First-principles data

Calculations on monoclinic SnSr₂Ge (P2₁/m) with r2SCAN meta-GGA yield a single-crystal elastic constant C44 of 36.0 GPa, a single-crystal elastic constant C55 of 23.7 GPa, a single-crystal elastic constant C66 of 26.6 GPa, a single-crystal elastic constant C15 of -1.0 GPa, a single-crystal elastic constant C25 of 0.9 GPa and a single-crystal elastic constant C35 of 3.9 GPa.
With r2SCAN+rVV10, we obtain for rhombohedral InYSe₂ (R3̄m) an electron density-of-states effective mass of 3.1 m₀, a N_c at 300 K of 1.4e+20 cm^-3, an energy separation between the two lowest conduction bands of 0.04 eV, an effective mass (holes) of 0.23 m₀, a hole density-of-states effective mass of 0.26 m₀ and an effective density of states in the valence band at 300 K of 3.3e+18 cm^-3.
With r2SCAN+rVV10, we obtain for ZrNCl monolayer/TiTe₂ an ideal work of separation (unrelaxed) of 0.219 J/m^2, an interlayer distance of 3.574 Å, a work function Φ of the contact of 4.987 eV and a vacuum level change (sheet-covered minus bare surface) of -0.098 eV.
Calculations on monoclinic UFe₂Rb₂S₄ (C2/m) with r2SCAN meta-GGA yield a ΔE_f of -1.24 eV/atom.
Calculations on orthorhombic Rh₃Ru₅ (Pmm2) with r2SCAN meta-GGA yield a CIELAB lightness L* of 88, a CIELAB a* (+ red, − green) of -1, a CIELAB b* (+ yellow, − blue) of 0.00 and a C*_ab of 1.
With r2SCAN meta-GGA, we obtain for Zr3NbC2N2 (R-3m) an interband contribution to ε_2 at 3 eV of 3.9 and an interband contribution to ε_2 at 5 eV of 11.
With HSE06 hybrid DFT, we obtain for V on Mg's site in La3MgAlS7 (P63) a (+2/+1) CTL above the VBM of 0.15 eV, a (+2/+1) CTL below the CBM of 3.22 eV, a (+1/0) CTL above the VBM of 1.27 eV and a donor ionization energy (+1/0) of 2.10 eV.
With r2SCAN+rVV10 with dielectric-dependent hybrid r2SCAN band edges, we obtain for I-42d CdSnAs2(110) on I-42d CuGaTe2(110) (remark: not checked against measurements) a valence-band offset (CdSnAs₂ minus CuGaTe₂) of -0.19 eV and a conduction-band offset (CdSnAs₂ minus CuGaTe₂) of -1.14 eV.
Calculations on TaN(101̄1) (P6̄2m) with a bcc Li(110) overlayer with r2SCAN+rVV10 yield an ideal work of separation (W_sep) of 2.25 J/m^2, a minimum distance across the interface d_min of 1.98 Å and a work function of Li minus that of TaN of -0.795 eV.
With r2SCAN meta-GGA, we obtain for the 119Sn Mössbauer spectrum of Ba3In3Sn (C2/m) a Sn Mössbauer isomer shift with respect to CaSnO₃ or SnO₂ of 1.99 mm/s, a QS(Sn) of -0.68 mm/s, an electric field gradient (EFG) V_zz at tin nuclei of 8.10 ×10²¹ V/m² and an electric field gradient asymmetry η at the tin nucleus of 0.19.
With r2SCAN meta-GGA, we obtain for tetragonal SnMgN₂ (I4̄2d) a modulus of rigidity (G) of 65 GPa and an elastic modulus of 167 GPa.
Calculations on CN (Pnnm) (+1% uniaxial strain along [010], other dimensions held) with MACE-MPA-0+D3(BJ) (machine-learned potential) (remark: without LO-TO splitting) yield an ω_max(Γ) of 1172 cm-1. When unstrained CN (Pbca) is measured, the highest zone-centre phonon is 2340 cm⁻¹ (20 K, Raman spectroscopy).